Simulation summary

Within PBEsol+DMFT, hexagonal TiHf2B6 [P6/mmm] (at the lattice parameters of ScHf2B6) is found to have a computed E_gap of 0.00 eV. triclinic YHf3F15 [P-1] was studied in r²SCAN, where its computed E_gap equals 7.35 eV. alpha-PbO2-type GeO2 [Pbcn] (-1.5% biaxial strain in the (001) plane) was studied in WC, where its computed E_gap equals 2.21 eV. Experimentally, unstrained GeO2 (rutile, P42/mnm) has a band gap of 4.68 eV (10 K, optical absorption). rhombohedral AgInSeTe [R3m] was studied in HSE, where its computed E_gap equals 0.00 eV. Within PBEsol+DMFT, tetragonal Cr5Ir [P4/mmm] ((001)-plane biaxial strain: +1.5%) is found to have a computed E_gap of 0.00 eV. Within GW (G0W0 from r²SCAN), monoclinic BaTi(AsO4)2 [C2/m] is found to have a computed E_gap of 5.17 eV. Within PBEsol+DMFT, Heusler Co2FeSi ((001)-plane biaxial strain: +1.5%) is found to have a computed E_gap of 0.00 eV. forsterite (magnesium orthosilicate) [Pnma] was studied in HSEsol, where its computed E_gap equals 6.71 eV. In the lab, it shows a band gap of 8.7 eV (forsterite, 300 K, normal-incidence specular reflectance). hexagonal WMo3N6 [P-62m] was studied in r²SCAN, where its computed E_gap equals 0.00 eV. monoclinic aluminium niobate was studied in r²SCANh, where its computed E_gap equals 4.95 eV. tetragonal B2PAs [I-42d] ((100)-plane biaxial strain: +0.8%) was studied in GFN1-xTB (tight binding), where its computed E_gap equals 1.51 eV. tetragonal Y3Si6N11 [P4bm] was studied in GW (G0W0 from r²SCAN), where its computed E_gap equals 4.80 eV. rhombohedral Fe2Se3 (ferric selenide) [R-3c] was studied in r²SCAN, where its computed E_gap equals 0.00 eV. orthorhombic SrNb2N4 [Pnma] was studied in HSE, where its computed E_gap equals 2.30 eV. Within HSE, hexagonal Sr2Au2SbP [P-6m2] is found to have a computed E_gap of 0.00 eV. orthorhombic Nb2Mo2CN2 [Imm2] was studied in HSE03, where its computed E_gap equals 0.00 eV. Within r²SCAN, monoclinic Li5TaO5 [C2/c] is found to have a computed E_gap of 4.42 eV. Mo3O3N [P63/m] was studied in GGA-PBEsol, where its computed E_gap equals 0.00 eV. Within DFT-LDA, tetragonal Li2Mg2AsP [P-4m2] (1:1 superlattice) is found to have a computed E_gap of 1.17 eV. Within HSE, rhombohedral V2WTa2 [R-3m] (at the lattice parameters of V2WMo2) is found to have a computed E_gap of 0.00 eV. orthorhombic silicon disulfide (-1.5% uniaxial strain parallel to [100]) was studied in DD-RSH-CAM, where its computed E_gap equals 5.00 eV. Within HSE, monoclinic ZrNbNO3 [P21] is found to have a computed E_gap of 3.77 eV. Within HSE, the random-alloy phase of Cd0.75Ge0.25Se [P63mc] (remark: The cell didn't keep the structure that is given, since its atoms moved up to 1.9 Å from their sites and it was strained by 5%, so its values are those of a distorted form) is found to have a computed E_gap of 1.50 eV. monoclinic Nb2CrMn3Co6 [C2/m] was studied in r²SCAN, where its computed E_gap equals 0.00 eV. rhombohedral Sc3Au2Zn7 [R-3m] was studied in r²SCAN, where its computed E_gap equals 0.00 eV. monoclinic Ag2ZnGa2S5 [Cm] was studied in HSE, where its computed E_gap equals 1.69 eV. monoclinic Cs2CeSc2Se6 [C2/m] was studied in HSE, where its computed E_gap equals 1.96 eV. Within r²SCAN+rVV10, triclinic VBSeS3 [P-1] is found to have a computed E_gap of 0.50 eV. Within r²SCAN, trigonal Ta3WTi2C6 [P-3m1] (-1% uniaxial strain parallel to [11-20]) is found to have a computed E_gap of 0.00 eV. Within r²SCANh, orthorhombic InAl4Sb5 [Imm2] is found to have a computed E_gap of 1.75 eV. The (11-20) surface of Mg2Pd4AuBi [R-3m] (6.8 Å film) was studied in HSE12s, where its computed E_gap equals 0.00 eV. Within r²SCAN+rVV10, cubic Sr2AgSb [Fm-3m] is found to have a computed E_gap of 0.26 eV.